First-principles data

DFT-r2SCAN run on gold (Au) [P63/mmc, No. 194], (10-10) surface finished: workfunction = 5.14 eV [measured: Au (phase not stated): work function 5.1 eV (typical value, very clean surface)]
r2SCAN+U+rVV10 run on KNbVF6 [Pmmm, No. 47] finished: calculated smallest direct band-gap energy E_g,dir = 0.71 eV
DFT-PBEsol run on YTiGa [P4/nmm] finished: density of states within about 0.2 eV of the Fermi energy = 1.240 states/eV per atom, isotropic shear modulus μ (Hill approximation) = 36.87 GPa, Young's modulus (Voigt–Reuss–Hill average) = 95.85 GPa, C11 = 116.5 GPa, C12 = 75.55 GPa, C13 = 54.93 GPa
r2SCAN+rVV10 run on Y2MgSe4 [Fd-3m] finished: heat of formation = -1.98 eV/atom
DFT-r2SCAN run on NbCuBe [Imma] finished: total magnetic moment per atom = 0.00 Bohr magnetons per atom
r2SCAN+rVV10 run on ScZn3 [P63/mmc, No. 194] finished: total magnetic moment per atom = 0.00 Bohr magnetons per atom
DFT-r2SCAN run on VRh [Cmmm, No. 65] (remark: the magnetic order is undecided) finished: maximum local magnetic moment = 0.52 μB, saturation magnetization = 0.00 T, magnitude of the spin polarisation P at the Fermi energy = 0.0 %, energy of the lowest non-ferromagnetic order relative to the ferromagnetic state = -4 meV per magnetic atom
DFT-PBE run on NiAs-type zirconium monotelluride finished: mean atomic volume = 24.0 Å^3/atom [measured: volume 22.75 Å³/atom (diffraction)]
revTPSS run on Zr2CN [Fmmm] finished: calculated bandgap = 0.00 eV
DFT-r2SCAN run on ThNiSi [P63/mmc, No. 194] finished: hyperbolic bandwidth = 0.00 eV, CIELAB chroma = 4, lightness L* = 75, CIELAB a* = 3, b* color value (+ yellow, − blue) = -3, smallest principal plasma frequency ħω_p = 1.95 eV
PBEsol with the coupling to phonons run on Th3Be2Si3H [P-62m] finished: Sommerfeld coefficient = 11.09 mJ/(mol K²)
DFT-r2SCAN run on CdInGaTe4 [I-4] finished: density = 5.58 g/cm3, formation energy with respect to competing phases = -1 meV atom⁻¹, atomisation energy per atom = 2.69 eV/atom
DFT-r2SCAN run on Rb2TlCrF6 [Fm-3m, No. 225] finished: maximum spin magnetic moment on a single atom = 2.880 μB
GFN1-xTB (tight binding) run on Pt [Fm-3m], at 2.5 GPa finished: mean atomic volume = 17.1 Å^3/atom [measured: Pt (Fm-3m) at ambient pressure: volume 15.08 Å³/atom (diffraction)]
r2SCAN+rVV10 run on CsPbSb [P63mc, No. 186] finished: density = 6.09 g/cm3, formation energy with respect to competing phases = 20 meV atom⁻¹, atomisation energy per atom = 2.67 eV/atom
PET-OMAD-S (machine-learned potential) run on rutile-type iridium oxide, at 12 GPa finished: isotropic shear modulus μ (Hill approximation) = 86.56 GPa, Young's modulus (Voigt–Reuss–Hill average) = 239.3 GPa, C11 = 360.0 GPa, C12 = 342.5 GPa, C13 = 246.4 GPa, C33 = 710.2 GPa
DFT-PBEsol run on alpha-magnesium hydride (remark: doubtful) finished: orientation-averaged linear thermal expansion coefficient α_L(300 K) = 3.854 ppm/K, CTE perpendicular to c at 300 K = 2.396 ppm/K, overall Grueneisen parameter (T = 300 K) = 0.292
r2SCAN+rVV10 run on SrMgSnF6 [Pmn21, No. 31] finished: mean atomic volume = 14.8 Å^3/atom
DFT-r2SCAN run on Ca4Pd7Ge6 [I4/mmm] finished: heat of formation = -0.70 eV/atom
DFT-r2SCAN run on ThPtCd [Pnma] finished: heat of formation = -0.92 eV/atom
PET-OMat-S (machine-learned potential) run on ordered Ga0.5Al0.5N [P4/mmm, No. 123], at 5 GPa finished: lattice thermal conductivity at 300 K, averaged over x, y and z = 25.14 W/m-K, lattice thermal conductivity κ_⊥ (normal to c) at 300 K = 26.73 W/m-K, lattice contribution to the c-axis thermal conductivity at 300 K = 21.95 W/m-K, κ_l,avg (300 K, no isotope scattering) = 25.34 W/m-K
DFT-r2SCAN run on FeCo5Pt2 [P4/mmm, No. 123] finished: maximum local magnetic moment = 3.17 μB, saturation magnetization = 1.61 T, magnitude of the spin polarisation P at the Fermi energy = 65 %, energy of the lowest non-ferromagnetic order relative to the ferromagnetic state = 148 meV per magnetic atom
DFT-HSE06 run on RbBiCdF6 [P-6, No. 174] finished: calculated bandgap = 5.95 eV
DFT-PBE run on Ti2MoAl [F-43m] finished: mean atomic volume = 16.0 Å^3/atom